First-principles data

We ran an estimate of Ce³⁺'s light (PBEsol ΔSCF and a learned potential's force constants, scaled to measurement) on CaYAlO4 (space group Pnma, No. 62) (site: Ca) and found that its estimated energy of Ce³⁺'s 5d-4f emission is 2.27 eV.

We ran an estimate of Ce³⁺'s light (PBEsol ΔSCF and a learned potential's force constants, scaled to measurement) on CaGdLuO4 (space group Pnma, No. 62) and found that its estimated energy of Ce³⁺'s 5d-4f emission is 2.23 eV.